DFT results

| crystal | symmetry | system | theory | remark | result | measured |
|---|---|---|---|---|---|---|
| PdNiSi₂ | P2₁/m, No. 11 | pressurized to 6 GPa | HSE | - | density of states N(E) averaged over approximately EF ± 0.2 eV 0.245 states/eV per atom | - |
| BaTaAsO₆ | P312, No. 149 | - | r²SCAN | - | energy above the convex hull 70 meV per atom; cohesive energy Ec 5.86 eV per atom; mass per unit volume 6.14 g/cm3; SOC-corrected formation energy -2.537 eV per atom | - |
| Ti₂Mo₂Ru | I4/mmm, No. 139 | (101) surface, terminated by half a layer of Ru over Mo | r²SCAN | - | mean of the two principal surface stresses (tension positive) 1.6 N/m | - |
| NaTmGeO4 | Pnma | - | r²SCAN | - | ωLO,max 863 1/cm | - |
| Ba₂CdS₂F₂ | P4̄m2, No. 115 | - | r²SCAN | - | energy above the convex hull 17 meV per atom; cohesive energy Ec 4.54 eV per atom; mass per unit volume 4.98 g/cm3 | - |
| Ba₂Mg₄Au₂ZnCd | P4mm, No. 99 | - | DFT-LDA | doubtful: it includes the strain energy of another functional's geometry | E_form -0.37 eV per atom | - |
| Bi2Se2Te | C2/m | - | HSE06+D3(BJ) | - | calculated band-gap energy 1.04 eV | Bi2Se2Te (alloy, R-3m): band gap 0.25 eV (ARPES at 10-80 K) |
| delafossite CuInO₂ | - | ε = -1.5% along [11̄00], all other strain components zero | SevenNet-l3i5+D3(BJ) (machine-learned potential) | without LO-TO splitting | ω_max(Γ) 647 1/cm | unstrained CuInO2 (3-layer polytype, R-3m): highest zone-centre phonon 678 cm⁻¹ (powder, Raman) |
| BaCO₃ | R3m, No. 160 | biaxial ε∥ = +0.5%, (0001) plane | HSE06+BSE | - | ground-state direct-exciton binding energy 2.139 eV; refractive index at λ = 589 nm from the Bethe–Salpeter equation 1.784 | unstrained BaCO3 (witherite, Pnma): refractive index 1.6 (powder, pigment, direction-averaged) |
| InGa₄Sb₅ | R3m, No. 160 | - | HSE06+SOC | - | a-axis Seebeck coefficient αa (undoped, T = 300 K) -263 μV/K; a-axis Seebeck coefficient αa (undoped, T = 600 K) -178 μV/K; a-axis Seebeck coefficient αa (undoped, T = 900 K) -178 μV/K; c-axis Seebeck coefficient αc (undoped, T = 300 K) -445 μV/K; c-axis Seebeck coefficient αc (undoped, T = 600 K) -256 μV/K; c-axis Seebeck coefficient αc (undoped, T = 900 K) -238 μV/K | - |
| BaPd(SeO₃)₂ | C2/c, No. 15 | - | r²SCAN | - | phonon cutoff frequency 845 1/cm; arithmetic mean of the phonon frequencies 332 1/cm; equivalent Debye temperature for the first phonon frequency moment 636 K; largest phonon band gap 96 1/cm; vibrational energy at 0 K 61.7 meV per atom; isochoric specific heat capacity (298 K) 0.389 J/g·K | - |
| Zr₆TiV₃Ag₂ | Cmmm, No. 65 | - | GGA-PBEsol | doubtful | density of states N(E) averaged over approximately EF ± 0.4 eV 1.238 states/eV per atom; electron spin polarization in an energy window around EF -2.57 %; largest single-site spin moment (m_max) 1.273 μB; total-energy difference E − E(ordered I4mm) 0.379 meV per atom | - |
| Sc2VTe5 | C2/m | - | r2SCAN+rVV10 | - | mass per unit volume 5.64 g/cm3; decomposition energy ΔEd (compound minus competing phases) 83 meV per atom; cohesive energy Ec 4.26 eV per atom; D(EF) 0.22 per eV per atom | - |
| wurtzite GaN | P63mc | In on Ga's site next to interstitial Ga | HSE | - | Eb (In_Ga (q = 0) + Gaᵢ (q = +3) → (In_Ga-Gaᵢ) (q = +3), energy released on pairing) 0.18 eV; Eb (In_Ga (q = 0) + Gaᵢ (q = +1) → (In_Ga-Gaᵢ) (q = +1), energy released on pairing) 0.16 eV | - |
| RhGeS | P2₁/c, No. 14 | - | QSGW | - | calculated band-gap energy 0.26 eV | - |
| Y3Ir7Zn2 | R-3m | - | r²SCAN | metallic, and in good metals electrons carry most of the heat | bulk-to-shear modulus ratio 2.59; longitudinal sound velocity 4.68 km/s; transverse sound velocity 2.36 km/s; mean acoustic wave velocity 2.65 km/s; Debye temperature 305 K; κ_min 0.78 W/(m K) | - |
| Y₃Pt₇Ge₂ | Cmmm, No. 65 | - | r²SCAN | - | imaginary part of the dielectric constant due to interband transitions at 3 eV 16; imaginary part of the dielectric constant due to interband transitions at 5 eV 8.1 | - |
| Mg3Ta2O8 | C2/c | electrons | HSE06+SOC | The electrons are so heavy that they may hop rather than move in bands, which the calculation assumes | Seebeck coefficient at 600 K and a carrier concentration of 1e+18 cm⁻³ -814 μV/K; Seebeck coefficient at 600 K and a carrier concentration of 1e+19 cm⁻³ -616 μV/K; Seebeck coefficient at 600 K and a carrier concentration of 1e+20 cm⁻³ -417 μV/K; Seebeck coefficient at 600 K and a carrier concentration of 1e+21 cm⁻³ -219 μV/K | - |
| LiRhSnO₄ | Imma, No. 74 | - | r²SCAN | - | occupation n_4d per Rh atom 7.3; rhodium 4d band centre (filled states only, valence band top at zero) -2.00 eV; occupation n_5s per Sn atom 0.7; tin 5s band centre (filled states only, valence band top at zero) -7.23 eV; occupation n_5p per Sn atom 0.9; tin 5p band centre (filled states only, valence band top at zero) -5.42 eV | - |
| Sr2SnSi2 | Cmmm | - | r²SCAN | - | modulus of rigidity 31.9 GPa; E 78.1 GPa; Poisson ratio (ν) 0.22; mass per unit volume 4.30 g/cm3; bulk modulus −V(∂P/∂V) 46.5 GPa; universal elastic anisotropy index 0.30 | - |
| MgOsF₆ | R3̄, No. 148 | - | r²SCAN | - | m*_DOS (electrons) 12 m_e; effective density of states in the conduction band at 300 K 9.9e+20 per cm³; energy separation to the next conduction band of the same spin 0.00 eV; energy of the opposite-spin conduction band minimum above the CBM 2.16 eV; hole eff. mass 14 m_e; hole DOS effective mass 7.4 m_e | - |
| Sr₂CaP₂ | Cmc2₁, No. 36 | - | r2SCAN+rVV10 and r2SCAN | - | position of the strongest infrared absorption band 153 1/cm; intensity of the strongest IR band 445 km/mol; total integrated IR intensity 2352 km/mol; ωLO,max 346 1/cm | - |
| Sr3Pd2Au9 | Immm | - | r²SCAN | - | imaginary part of the dielectric constant due to interband transitions at 0.5 eV 42; imaginary part of the dielectric constant due to interband transitions at 0.75 eV 32; imaginary part of the dielectric constant due to interband transitions at 1 eV 30; imaginary part of the dielectric constant due to interband transitions at 1.25 eV 24; imaginary part of the dielectric constant due to interband transitions at 1.5 eV 18; imaginary part of the dielectric constant due to interband transitions at 2 eV 12 | - |
| BSH | P21/m | - | HSE06+D3 | - | wavenumber of the lowest-lying optical phonon at the Brillouin zone centre (negative if imaginary) 52.29 1/cm | - |